Calculated properties

formula & space group & lab value & method & remark & result \\
\hline
tetragonal RbLiMn$_{2}$As$_{2}$ & P4/nmm & - & r²SCAN & - & calculated direct gap E$_{g}$^dir 1.26 eV \\
orthorhombic Ba$_{2}$Ag$_{8}$Se$_{7}$ & Pmn2$_{1}$ & - & HSE & - & calculated direct gap E$_{g}$^dir 1.60 eV; calculated band gap with SOC 1.24 eV \\
orthorhombic LaBi$_{3}$O$_{4}$I$_{4}$ & Amm2 & - & r2SCAN+rVV10 & - & calculated direct gap E$_{g}$^dir 2.05 eV; calculated band gap with SOC 1.53 eV \\
PbFe3(PO4)(SO4)(OH)6 & R3m & - & HSE & - & calculated direct gap E$_{g}$^dir 3.74 eV; calculated band gap with SOC 3.73 eV \\
thenardite (Na2SO4) & Fddd & - & revPBE & - & calculated direct gap E$_{g}$^dir 4.96 eV \\
Rb2CeAc2O6 & C2/m & - & HSE & - & calculated direct gap E$_{g}$^dir 4.19 eV; calculated band gap with SOC 3.90 eV; calculated direct band gap with SOC 3.90 eV \\
orthorhombic La$_{2}$HfSe$_{5}$ & Pnma & - & r²SCAN & - & calculated direct gap E$_{g}$^dir 1.10 eV; calculated band gap with SOC 1.01 eV \\
monoclinic TiGe$_{2}$F$_{8}$ & C2/m & - & r2SCAN+U+rVV10 & - & calculated direct gap E$_{g}$^dir 2.98 eV \\
bytízite (Cu$_{3}$SbSe$_{3}$) & - & - & HSE & - & calculated direct gap E$_{g}$^dir 1.73 eV \\
zinc-blende CdTe & - & band gap = 1.43 eV (zincblende, 298 K) & HSE & - & calculated direct gap E$_{g}$^dir 1.57 eV \\
Ni3GeS4 & C2 & - & HSE & - & calculated direct gap E$_{g}$^dir 1.06 eV \\
trigonal K$_{3}$Mg$_{2}$CdF$_{9}$ & P-3m1 & - & HSE & - & calculated direct gap E$_{g}$^dir 7.74 eV; calculated band gap with SOC 7.67 eV \\
Rb2Ag2ThSe4 & C2/m & - & HSE & - & calculated direct gap E$_{g}$^dir 1.91 eV; calculated band gap with SOC 1.89 eV; calculated direct band gap with SOC 1.89 eV \\
Li4ZnCl6 & Cc & - & HSE & - & calculated direct gap E$_{g}$^dir 6.50 eV; calculated band gap with SOC 6.47 eV \\
cubic Zn$_{3}$Sb$_{4}$O$_{6}$F$_{6}$ & I-43m & - & HSE & - & calculated direct gap E$_{g}$^dir 4.56 eV; calculated band gap with SOC 4.48 eV; calculated direct band gap with SOC 4.48 eV \\
CuZr2O5 & P21/c & - & r2SCAN+U+rVV10 & - & calculated direct gap E$_{g}$^dir 1.99 eV \\
orthorhombic GaSeBr & Pnnm & GaSeBr (phase not stated): density = 3.96 g/cm³ & HSE06+D3 & - & calculated direct gap E$_{g}$^dir 3.22 eV; calculated band gap with SOC 3.11 eV; mass density 4.74 g/cm3; formation energy with respect to competing phases 9 meV per atom \\
AgZnPS4 & Pna21 & band gap = 2.76 eV (powder, optical gap), optical gap = 2.76 eV (at an unstated temperature) & HSE & - & calculated direct gap E$_{g}$^dir 3.47 eV; calculated band gap with SOC 3.39 eV \\
TmWO4Cl & P-1 & - & r²SCAN & 4f levels left out & calculated direct gap E$_{g}$^dir 4.11 eV; calculated band gap with SOC 3.79 eV; calculated direct band gap with SOC 4.05 eV \\
monoclinic Ga$_{2}$Sn$_{2}$O$_{5}$ & C2/m & - & r2SCAN+rVV10 & - & calculated direct gap E$_{g}$^dir 2.20 eV \\
CePu2O6 & P-3m1 & - & HSE & - & calculated direct gap E$_{g}$^dir 2.49 eV \\
alpha-LiAlO2 & R-3m & - & HSE & - & calculated direct gap E$_{g}$^dir 8.53 eV \\
hexagonal NaNbSeS & P6$_{3}$mc & - & HSE & - & calculated direct gap E$_{g}$^dir 1.70 eV; calculated band gap with SOC 1.04 eV \\
monoclinic Ba$_{2}$P$_{7}$Cl & P2$_{1}$/m & - & HSE & - & calculated direct gap E$_{g}$^dir 2.51 eV; calculated band gap with SOC 2.06 eV \\